| compound | symmetry | case | method | cell volume per atom [Å³/atom] | measured |
|---|---|---|---|---|---|
| barium palladium nickel antimonide (Ba₂PdNiSb₂) | P-6m2, hexagonal | - | DFT (r2SCAN) | 29.3 | - |
| Ba3Ir2O7 | I4/mmm | - | DFT (r2SCAN) | 14.4 | - |
| intermetallic Ni₃Pb | I4/mmm, tetragonal | - | HISS+SOC | 13.0 | - |
| Yb2S3 | Ia-3 | - | r2SCAN+rVV10 | 24.3 | Yb2S3 (R-3c): volume 24.20 Å³/atom (diffraction) |
| SrLaFe2O6 | Fm-3m | - | r2SCAN+rVV10 | 11.4 | - |
| VCrB2 | Amm2 | at 10 GPa | hybrid DFT (HSE06) | 8.2 | - |
| Ti2PtPdGa2 | P-6m2 | at 12 GPa | N12 | 13.9 | - |
| cesium silver selenide (CsAgSe) | Cmcm, orthorhombic | - | r2SCAN+rVV10 | 38.5 | - |
| intermetallic PdPt₅Ag₂ | I4/mmm, tetragonal | - | DFT (r2SCAN) | 15.7 | - |
| tantalum niobium antimonide (TaNb₂Sb₃) | Imm2, orthorhombic | under 6 GPa pressure | hybrid DFT (HSE06) | 20.0 | - |
| SrCaOTe | P4/nmm, tetragonal | - | DFT (r2SCAN) | 25.0 | - |
| intermetallic Mg₃Ag₂Ga₂ | Immm, orthorhombic | - | DFT (r2SCAN) | 18.4 | - |
| Cs3AlF6 | Fm-3m | - | DFT (PBEsol) | 19.6 | volume 20.26 Å³/atom (diffraction) |
| barium lead nitride (BaPb₂N₂) | P-3m1, trigonal | - | PET-OMAD-S (machine-learned potential) | 22.4 | - |
| Xe | R-3m, rhombohedral | under 4 GPa pressure | r2SCAN+rVV10 | 41.5 | - |
| ordered PbSe₀.₅Te₀.₅ | Pmn2₁, orthorhombic | - | rev-vdW-DF2 | 32.2 | - |
| calcium silver gold nitride (Ca₄AgAuN₂) | Amm2, orthorhombic | - | DFT (r2SCAN) | 19.9 | - |
| NaAlGe | P4/nmm | - | BEEF-vdW | 21.6 | volume 21.46 Å³/atom (diffraction) |
| ScMg4 | R-3m | - | DFT (r2SCAN) | 23.3 | - |
| strontium calcium titanium oxide (Sr₃CaTi₄O₁₂) | C2, monoclinic | - | DFT (r2SCAN) | 11.8 | - |
| neodymium copper phosphide (NdCuP₂) | I-4m2, tetragonal | - | DFT (r2SCAN) | 18.5 | - |
| zirconium copper phosphide (Zr₄CuP) | P4/mcc, tetragonal | - | DFT (r2SCAN) | 18.9 | - |
| chromium molybdenum oxide (CrMo₂O₆) | P4₂/mnm, tetragonal | - | hybrid DFT (HSE06) | 10.5 | - |
| C₃₄H₃₀N₄S₂ | P-1, triclinic | - | r2SCAN+rVV10 | 9.5 | volume 10.35 Å³/atom (293 K, diffraction) |